First-principles data

HSE12 predicts that Pt3GeBi5 (P31m, No. 157) has a computed band gap of 0.00 eV.

r2SCAN gives Ga3V2Ti (Cmmm, No. 65) a computed band gap of 0.00 eV.

HSE06 gives Sc2PoS2 (Immm, No. 71) a computed band gap of 1.05 eV.

Experiment gives GaLi3N2 (Ia-3) an optical gap of 4.15 eV (Li3AlN2 type, 298 K, optical absorbance and photoacoustic). PBEsol+D3(BJ) gives GaLi3N2 (Ia-3, No. 206) a computed band gap of 2.54 eV.

As measured, La2O3 (P-3m1) has a band gap of 5.4 eV (single crystal, optical absorption edge). HISS predicts that La2O3 (Pnma) has a computed band gap of 4.50 eV.

HSE06 predicts that Tc2SrBaO6 (P4/mmm, No. 123) has a computed band gap of 2.86 eV.

GW (G₀W₀@r²SCAN) gives MgCa4Se5 (R-3m, No. 166) a computed band gap of 4.01 eV.

r2SCAN predicts that HfU2Li3S6 (C2/m, No. 12) has a computed band gap of 0.00 eV.

HSE06 gives VPuKBr6 (P-31c, No. 163) a computed band gap of 2.71 eV.

GFN1-xTB (tight binding) gives MoTiW2Se8 (Pmm2, No. 25) (remark: doubtful: it relaxed to a cell whose proportions differ from the given one's by over 8%) a computed band gap of 0.00 eV.

HSE06 predicts that PaPuO4 (I41/amd) has a computed band gap of 1.56 eV.

r2SCAN predicts that InSr2 (P-62m, No. 189) has a computed band gap of 0.00 eV.

SCAN+rVV10 predicts that GaHgCl4 (P-1, No. 2) has a computed band gap of 2.91 eV.

HSE06 gives Ir2Pt (P-3m1) a computed band gap of 0.00 eV.

HSE06 gives Sc2N (P6_3mc, No. 186) a computed band gap of 0.00 eV.

DD-RSH-CAM with spin-orbit coupling predicts that BeZn3O4 (I-42m, No. 121) has a computed band gap of 4.90 eV.